Compound  Symmetry  Case  Functional  Remark  Result  experimental value
tetragonal B2 In1 Ru5 Zr2  P4/mbm  -  DFT-r2SCAN  -  free-carrier plasma frequency 3.29 eV; r.m.s. Fermi speed 3.02 ×10⁵ m/s; product of resistivity and mean free path 15.6 ×10⁻¹⁶ Ω m²; minimum plasma frequency 2.64 eV; largest principal value of ω_p 4.31 eV; resistivity × MFP along the best axis 9.97 ×10⁻¹⁶ Ω m²  -
film of Ag (100) (Fm-3m) on TlF3 (010) (Pnma)  -  -  r²SCAN+rVV10 with HSE06 band edges  this method failed a lab check: a barrier's change between two metals on one substrate  n-type barrier height -0.895 eV; p-type barrier height 4.13 eV  -
hexagonal LaBr3  -  -  DFT-PBEsol  -  average volume per atom 30.3 Å³ per atom  volume = 30.98 Å³/atom (diffraction)
orthorhombic As2 B3 In1 Sb2  Amm2  -  DFT-r2SCAN  -  computed band gap 0.00 eV  -
LiPd (10-11) (P-6m2) on top of LiTaO3 (11-20) (R3c)  -  -  r²SCAN+rVV10  this method failed a lab check: work of separation  interface separation energy 1.34 J/m2  -
LaMg3As3  Pnma  -  DFT-r2SCAN  -  hole effective mass along the a axis 0.24 m0; m_h* along c 1.1 m0; m_h* along b 2.6 m0  -
orthorhombic Cr2 Mg1 Pt9  Cmmm  -  DFT-HSE06  -  computed band gap 0.00 eV  -
monoclinic InVO4  C2/m  substitutional Ir on the vanadium site (site 1 of 2), 1 of 4 replaced  DFT-r2SCAN  -  total spin moment per cell 2 μB  -
KCu2TcBr8  P-1  -  r²SCAN+rVV10 shifted to the HSE06 gap  -  RI at 589 nm (24° from the c axis) 1.86; 589 nm refractive index along an indicatrix axis inclined at 31° to b 2.09; refractive index for 589 nm light polarised at an angle of 34° to the a-axis 2.59  -
FeSi-type PtAl  -  -  DFT-r2SCAN  -  vibrational Helmholtz free energy at 50 K 37 meV per atom; vibrational Helmholtz free energy at 100 K 33 meV per atom; vibrational Helmholtz free energy at 200 K 16 meV per atom; vibrational Helmholtz free energy at 298 K -11 meV per atom; vibrational Helmholtz free energy at 600 K -137 meV per atom; vibrational Helmholtz free energy at 1000 K -363 meV per atom  -
monoclinic Ca2 Cu1  C2/m  -  DFT-r2SCAN  -  unscreened free-carrier plasma energy ħω_p 3.75 eV; minimum unscreened plasma energy over polarizations 3.25 eV; lowest plasmon energy ħω_pl 9.57 eV; plasmonic FOM (−Re ε/Im ε) at 633 nm 1.6; solar energy absorption of an opaque layer 27 %; T_vis of a 10 nm film 56 %  -
X2 phase Y2SiO5(110) surface  -  terminated by SiO2 over O, from the bulk band edges  DFT-r2SCAN  -  surface electron affinity χ 1.56 eV  -